First-principles data

monoclinic La$_{2}$Au$_{2}$Zn$_{3}$ (C2/m, #12) by r²SCAN -> interband part of Im ε(ω) at a photon energy of 0.5 eV 85, interband part of Im ε(ω) at a photon energy of 0.75 eV 63, interband part of Im ε(ω) at a photon energy of 1 eV 50, interband part of Im ε(ω) at a photon energy of 1.25 eV 36, interband part of Im ε(ω) at a photon energy of 1.5 eV 25, interband part of Im ε(ω) at a photon energy of 2 eV 14
(H3O)2SiF6·2H2O (P21/c) by r2SCAN+rVV10 -> electron mass parallel to the b-axis 0.57 m_0, m$_{e}$* perpendicular to that axis 0.55 m_0
tetragonal VFe$_{5}$Al$_{4}$ (P4/mmm, #123) by r²SCAN -> interband part of Im ε(ω) at a photon energy of 3 eV 20, interband part of Im ε(ω) at a photon energy of 5 eV 11
ε-titanium monoxide, +4.5% biaxial strain in the (0001) plane, other dimensions held by GFN1-xTB (tight binding) -> electronic density of states near the Fermi level (within about 0.2 eV) 1.159 states/eV per atom, energy difference ΔE with respect to the unstrained lattice 47.30 meV/atom, average in-plane stress (σ$_{xx}$ + σ$_{yy}$)/2 (tensile > 0) 13.97 GPa
KCe2I6 (P-31m) by r2SCAN+U -> electron effective mass 26.00 m_0
trigonal Y$_{12}$Hf$_{11}$WN$_{24}$ (P$\bar{3}$m1, #164) by r²SCAN -> ρ$_{calc}$ 9.61 g/cm³, cohesive energy of the solid 6.94 eV/atom, DOS at E$_{F}$ 0.23 per eV per atom
rock-salt barium sulphide, S vacancy by DD-RSH-CAM (remark: further charges may be stable) -> charge-state transition level (2+/+) referenced to the VBM 2.37 eV, charge-state transition level (2+/+) under the CBM 1.52 eV, charge-state transition level (+/0) referenced to the VBM 3.55 eV, charge-state transition level (+/0) under the CBM 0.34 eV
monoclinic Ti$_{3}$V$_{2}$N$_{4}$ (C2/m, #12) by r²SCAN -> elastic tensor component C$_{44}$ 153 GPa, elastic tensor component C$_{55}$ 120 GPa, elastic tensor component C$_{66}$ 215 GPa, elastic tensor component C$_{15}$ 15.4 GPa, elastic tensor component C$_{25}$ 8.5 GPa, elastic tensor component C$_{35}$ 25.4 GPa
Sr2HoRuO6 (P21/c) by r²SCAN -> elastic tensor component C$_{46}$ 4.4 GPa
cubic ordered Ga$_{0.25}$Al$_{0.75}$Sb (P$\bar{4}$3m, #215), H in an interstitial position, in the growth that favours it most by r2SCAN+rVV10 with HSE06 band edges -> formation energy in the +1 charge state with the Fermi level at the valence band maximum 1.42 eV, formation energy in the 0 charge state with the Fermi level at the valence band maximum 2.29 eV, formation energy in the -1 charge state with the Fermi level at the valence band maximum 2.50 eV
monoclinic Ag$_{2}$Cr$_{2}$AsS$_{6}$ (C2/m, #12) by r²SCAN -> distance between the nearest chromium and sulfur atoms 2.37 Å, distance between the nearest silver and sulfur atoms 2.38 Å, distance between the nearest arsenic and sulfur atoms 2.45 Å
hcp cadmium metal by LDA (remark: doubtful: it relaxed to a cell whose proportions differ from the given one's by over 8%) -> atomic volume 19.9 Å3/atom; vs observed: volume 21.59 Å³/atom (diffraction)
monoclinic HfTaNiP (P2$_{1}$/m, #11) by r²SCAN -> intensity reflection coefficient at 450 nm 45 %, intensity reflection coefficient at 550 nm 44 %, intensity reflection coefficient at 633 nm 48 %, intensity reflection coefficient at 650 nm 49 %
amorphous SiN:H (67 at.% Si, 17 at.% N and 16 at.% H, ρ = 2.361 g/cm³) by r2SCAN+rVV10 (remark: a learned potential made the glass) -> harmonic heat capacity at 500 K 0.949 kJ/(kg K), harmonic heat capacity at 600 K 0.996 kJ/(kg K)
orthorhombic Ca$_{3}$GeO$_{4}$Cl$_{2}$ (Pnma, #62) by r²SCAN -> energy above the convex hull 4 meV/atom, cohesive energy of the solid 5.19 eV/atom, ρ$_{calc}$ 3.16 g/cm³
trigonal CaCd$_{2}$O$_{3}$ (P$\bar{3}$m1, #164) by r2SCAN shifted to the HSE06 gap -> ordinary index n$_{o}$ at 589 nm (E ⊥ c) 2.19, index of refraction for c-polarized light (589 nm) 2.16